DFT results

orthorhombic CSiZr2 (space group No. 26) was studied in PET-MAD-S 1.6 (machine-learned potential), where its lowest ω_opt(Γ) (< 0 if imaginary) equals 150.7 cm-1.
Within r²SCAN, triclinic AlGa2InS4Se2 (space group No. 1) (uniaxially strained by +0.8% along [010]) is found to have a lowest ω_opt(Γ) (< 0 if imaginary) of 45.91 cm-1.
rhombohedral germanium telluride (+3.6% shear deformation between [11-20] and [1-100]) was studied in r²SCAN, where its lowest ω_opt(Γ) (< 0 if imaginary) equals 99.57 cm-1, its lattice thermal conductivity at 300 K, averaged over x, y and z equals 3.310 W/m·K, its basal-plane (⊥ c) lattice thermal conductivity at T = 300 K equals 4.071 W/m·K, its c-axis lattice thermal conductivity at 300 K equals 1.787 W/m·K and its κl,avg (300 K, no isotope scattering) equals 3.401 W/m·K. As measured, unstrained GeTe (R3m) has a thermal conductivity of 5.9 W/(m K), a thermal conductivity of 1.75 W/(m K) (polycrystal, 295 K, less the electrons' part, laser flash) and a thermal conductivity of 4.4 W/(m K).
trigonal CSi5 (space group No. 156) (external pressure of 6 GPa) was studied in GFN1-xTB (tight binding), where its lowest ω_opt(Γ) (< 0 if imaginary) equals 84.17 cm-1.
Within r²SCAN, rhombohedral Na2O6SSi (space group No. 146) is found to have a lowest ω_opt(Γ) (< 0 if imaginary) of 213.3 cm-1, a one-third of the trace of the high-frequency dielectric tensor of 2.836, a polarization-averaged long-wavelength refractive index of 1.684 and a signed birefringence (nε − nω) of -0.135.
Within HSE12s, AgZn5 (space group P-62m) is found to have a lowest ω_opt(Γ) (< 0 if imaginary) of 96.27 cm-1.
Within PET-OMat-S (machine-learned potential), MoCoSi (space group F-43m) is found to have a lowest ω_opt(Γ) (< 0 if imaginary) of 257.1 cm-1.
Within PET-OMat-S (machine-learned potential), rhombohedral AlIn4N5 (space group No. 160) (uniaxially strained by -3% along [1-100]) is found to have a lowest ω_opt(Γ) (< 0 if imaginary) of 52.80 cm-1.
Within MACE-MPA-0+D3(BJ) (machine-learned potential), cubic Cd3MgO4 (space group No. 215) (uniaxially strained by -1.5% along [110]) is found to have a lowest ω_opt(Γ) (< 0 if imaginary) of 70.58 cm-1.
orthorhombic C6Ge5W (space group No. 21) (external pressure of 6 GPa) was studied in PET-OMAD-S (machine-learned potential), where its lowest ω_opt(Γ) (< 0 if imaginary) equals 135.4 cm-1.
Within r²SCAN, MnP-type zirconium monotelluride (space group No. 62) is found to have a lowest ω_opt(Γ) (< 0 if imaginary) of 77.52 cm-1.
Within HSE, Sn2Si3C4Ge (space group I-4m2) is found to have a lowest ω_opt(Γ) (< 0 if imaginary) of 99.06 cm-1.